Calculated properties

Q: What does r²SCAN give for AgGaSn₂ (space group P4/mmm)?
A: The electric field gradient Vzz at Sn is -1.23 ×10²¹ V/m² and the quadrupole asymmetry parameter for tin is 0.00.

Q: What does r2SCAN with HSE06 band edges give for Mg_Al in sillimanite (Al₂SiO₅) (space group Pnma) (crystallographic site 4a located at 0, 0, 0) (remark: further charges may be stable)?
A: The acceptor ionization energy (−1/0) is 2.08 eV and the (−1/0) CTL below the CBM is 4.99 eV.

Task: estimate the r²SCAN result for TiO₂-II (space group Pbcn) (-0.5% biaxial strain parallel to (001)).
Answer: computed band gap 3.04 eV
In experiments on TiO2 (Pbcn), the band gap is 3.18 eV (powder, nanostructure, valence-loss EELS and UV-VIS diffuse reflectance).

Task: estimate the r2SCAN+rVV10 result for Rb₂KGaBi₂ (space group Ibam).
Answer: electron DOS effective mass 0.088 m0, effective conduction band density of states (300 K) 6.6e+17 per cm³, energy difference between the first and second conduction bands 0.74 eV, hole effective mass 1.4 m0, density-of-states mass md* for holes 3.1 m0 and valence-band effective DOS at 300 K 1.3e+20 per cm³

Task: estimate the r2SCAN+D3(BJ) result for PH₄Br (space group P4/nmm) (remark: without LO-TO splitting).
Answer: highest-frequency Γ mode without LO–TO splitting 2474 1/cm

Q: What does r²SCAN give for MgZn4O5 (space group P3m1)?
A: The average volume per atom is 11.8 Å3/atom.

Q: What does r²SCAN give for BaMo₃O₁₀ (space group P2₁/c)?
A: The electron–LO-phonon coupling constant αe is 4.70, the polaronic binding energy of a conduction electron is 238 meV and the mean energy of the longitudinal polar phonons is 50 meV.

Task: estimate the r²SCAN result for CoNiZn2 (space group P4/mmm).
Answer: ρ × λ (worst axis) 16.6 ×10⁻¹⁶ Ω m²